DFT results

VAu4 (I4/mmm), +3% biaxial strain in the (001) plane, other dimensions held / HSE06 hybrid DFT / DOS within ~0.2 eV of EF 0.455 states/eV per atom / E_strained − E_unstrained 28.58 meV/atom / mean in-plane normal stress in the tension-positive convention 8.373 GPa
VIr5 (Cmmm) / MACE-MPA-0 (machine-learned potential) / bulk modulus K 374 GPa
La2IrAgZn4 (Amm2) / r2SCAN meta-GGA / bandwidth of hyperbolic dispersion 0.00 eV / mean imaginary part of the interband dielectric function from 800 to 2500 nm 39
CsCl-type BaTe / r2SCAN+rVV10 / upper limit of the phonon spectrum 133 cm^-1 / maximum ωLO(Γ) 133 cm^-1 / centroid of the phonon DOS 74 cm^-1 / Debye temp. (from avg. phonon frequency) 142 K / largest phonon band gap 0 cm^-1 / ZPE 13.7 meV/atom
CaBiTaO5 (Pbca) / r2SCAN meta-GGA / per-atom electron population of the occupied O(2p) states 5.0 / band center ε_2p − E_VBM of occupied O states -2.23 eV
ordoñezite (ZnSb2O6) / r2SCAN meta-GGA / Sb quadrupolar coupling constant CQ (absolute value) 56.2 MHz / highest zero-field quadrupole resonance frequency of the Sb nuclei 16.8 MHz
ZnLa2 (P4/mmm) / MACE-MPA-0 (machine-learned potential) / lowest ω_opt(Γ) (< 0 if imaginary) 44.99 cm^-1
LaNi2Si (R-3m) / HSE06 hybrid DFT / volume per atom 17.3 Å3/atom; vs experimental value: volume = 17.63 Å³/atom (293 K, diffraction)
K3RuH7 (Fmm2) / r2SCAN meta-GGA / energy above hull (E_hull) 7 meV/atom / atomization energy per atom 2.63 eV/atom / crystallographic density Dx 2.50 g/cm3
Ca2(O2)F2 (P-3m1) / HSE06 hybrid DFT / theoretical smallest direct gap 5.56 eV
Ca5Ga2Sn5 (C2/m), Mössbauer hyperfine parameters of 119Sn / r2SCAN meta-GGA / mean IS (vs. CaSnO3 or SnO2) 2.11 mm/s
V2Sb(PO4)3 (C2/c) / r2SCAN+U / energy above hull (E_hull) 59 meV/atom / crystallographic density Dx 3.64 g/cm3 / energy of formation including the spin-orbit interaction -2.362 eV/atom
amorphous aluminum yttrium hafnium oxide (Al0.49Y0.29Hf0.22O1.61) / r2SCAN+rVV10 (remark: a learned potential made the glass; this method failed its lab check; its conductivities tend to be low) / Allen–Feldman thermal conductivity κAF at 300 K 0.872 W/(m K) / α(300 K) 0.363 mm²/s
Aem2 Bi2TeO5(100) on P63/mmc WSe2(0001) / r2SCAN+rVV10 / work of separation (WoS) 0.329 J m⁻² / smallest cross-interface atomic separation 3.30 angstrom / interface dipole Δ -0.0138 eV
YCuOTe (P4/nmm) / r2SCAN meta-GGA / yttrium electric field gradient (Vzz) 8.77 ×10²¹ V/m² / electric field gradient asymmetry η at the yttrium nucleus 0.00 / copper electric field gradient (Vzz) -0.67 ×10²¹ V/m² / electric field gradient asymmetry η at the copper nucleus 0.00 / Cu quadrupolar coupling constant CQ (absolute value) 3.59 MHz / highest zero-field quadrupole resonance frequency of the Cu nuclei 1.79 MHz
Na5Ho4Si4O16F (I-4) / r2SCAN meta-GGA (remark: 4f levels left out) / linear pressure coefficient of Eg 59.5 meV/GPa / theoretical band gap volume deformation potential -7.23 eV / theoretical volume deformation potential of the minimum direct band gap -7.54 eV / B 121 GPa
CaAu2ZnAl2 (P-3m1) / r2SCAN meta-GGA / (ρλ)_max (worst transport axis) 41.6 ×10⁻¹⁶ Ω m²
Ti2Pt (I4/mmm) / r2SCAN meta-GGA / heat of formation -0.77 eV/atom
ZnSe0.0625Te0.9375/GaSb, coherently strained to (110)-oriented GaSb / HSE06 with spin–orbit coupling / valence band discontinuity ΔEv (positive if higher in ZnSe0.0625Te0.9375) -0.798 eV / theoretical band gap of ZnSe0.0625Te0.9375 1.829 eV / theoretical band gap of GaSb 0.593 eV
BaNi6Ga12 (R-3m) / r2SCAN meta-GGA / 450 nm reflectance 56 % / 550 nm reflectance 59 % / 633 nm reflectance 62 % / 650 nm reflectance 63 %
Ag2In2SeS3 (C2), Sr_Ag, in the growth that favours it most / r2SCAN+rVV10 with HSE06 band edges / E_form at the VBM (q = +1) 0.31 eV / E_form at the VBM (q = 0) 1.64 eV
AgCN (P6mm) / RPA@r2SCAN / heat of formation 0.49 eV/atom; vs experimental value: AgCN (R3m): formation enthalpy = 146 kJ/mol, or 0.5044 eV/atom (298 K, tabulated standard enthalpy)
ScCo2B2 (I4/mmm) / r2SCAN meta-GGA / elastic stiffness constant C11 379 GPa / elastic stiffness constant C12 142 GPa / elastic stiffness constant C13 103 GPa / elastic stiffness constant C33 252 GPa / elastic stiffness constant C44 147 GPa / elastic stiffness constant C66 208 GPa
LuNiOsSi2 (I-4m2) / r2SCAN meta-GGA / Ni quadrupolar coupling constant CQ (absolute value) 7.78 MHz / highest zero-field quadrupole resonance frequency of the Ni nuclei 3.89 MHz / silicon electric field gradient (Vzz) -2.09 ×10²¹ V/m²
Zr4CuP (P4/mcc), gap: HSE06, wavelength: 193, period: 100, width: 30, height: 150 / Meep, on PBEsol / extinction ratio of the wire grid at 193 nm 20.2 dB / TM transmittance of the wire-grid polarizer at 193 nm 30 %
Be37Si5P26 (C222) / HSE06 hybrid DFT / theoretical VBM–CBM gap 1.24 eV
BaMg2PtAl (P4/mmm) / r2SCAN meta-GGA / volume-specific absorption cross-section σ_abs/V of a small sphere in H₂O (400–700 nm) 14 μm²/μm³ / volume-specific absorption cross-section σ_abs/V of a small sphere in H₂O (700–1350 nm) 4.7 μm²/μm³
Ta3Fe2 (P4/mmm) / r2SCAN meta-GGA / volume per atom 15.2 Å3/atom
MnB (I4_1/amd) / r2SCAN meta-GGA / volume per atom 8.4 Å3/atom; vs experimental value: MnB (Pnma): volume = 8.58 Å³/atom (diffraction)
ZnIn3AsSe4 (P1) / r2SCAN+rVV10 / energy above hull (E_hull) 6 meV/atom / atomization energy per atom 3.26 eV/atom / crystallographic density Dx 5.42 g/cm3
CaHf4O9 (P-1) / HSE06 hybrid DFT / theoretical smallest direct gap 6.23 eV
La2IrAgIn (P2_1/m) / r2SCAN meta-GGA / shortest Ir–In distance 2.73 angstrom / shortest La–Ir distance 2.88 angstrom / shortest Ag–In distance 2.93 angstrom